First-principles data

compound, space group, system, lab value, method, remark, result
Au5ScS4, P-1, on the lattice of Au5AsS4, -, PBEsol, -, D(E) averaged from about 0.2 eV below to about 0.2 eV above EF 0.147 states/eV per atom
Ca2Pt5Si2, P4/mmm, -, -, r2SCAN, -, elastic stiffness constant C11 213 GPa; elastic stiffness constant C12 105 GPa; elastic stiffness constant C13 109 GPa; elastic stiffness constant C33 215 GPa; elastic stiffness constant C44 80.4 GPa; elastic stiffness constant C66 47.0 GPa
gold iridium selenide (AuIrSe4), P2/m, -, -, HSE06, -, computed band gap 0.66 eV
magnesium cadmium oxide (MgCd2O3), Cmc21, -, -, r2SCAN, signs depend on the cell's orientation, piezoelectric stress coefficient e15 -0.43 C/m²; piezoelectric stress coefficient e24 -0.43 C/m²; piezoelectric stress coefficient e31 -0.64 C/m²; piezoelectric stress coefficient e32 -0.64 C/m²; piezoelectric stress coefficient e33 1.69 C/m²
rubidium uranium sulfide (Rb6US6), R-3, -, -, r²SCAN+rVV10, -, EFG Vzz (Rb) 4.54 ×10²¹ V/m²; EFG asymmetry parameter η at the Rb site 0.85; magnitude of e²qQ/h at the Rb site 14.7 MHz; highest Rb NQR frequency 8.16 MHz; EFG Vzz (U) 5.78 ×10²¹ V/m²; EFG asymmetry parameter η at the U site 0.00
La2Sn3Bi3 intermetallic, Pmmm, Mössbauer hyperfine parameters of 119Sn, -, r²SCAN+rVV10, -, mean isomer shift δ with respect to CaSnO3 or SnO2 2.57 mm/s
tricobalt boride, I-4, -, "Co3B (Pnma): net moment = 0.825 μB/atom (at a low temperature, on a bulk sample)", r²SCAN + SOC, -, μ₀M_spin 1.43 T
CaY2SnO6, R3, -, -, r2SCAN, -, G-modulus 63.2 GPa; elastic modulus (E) 165 GPa; Poisson's ratio σ 0.30; density ρ 5.17 g/cm³; bulk modulus under hydrostatic loading 134 GPa; universal anisotropy index A^U 0.23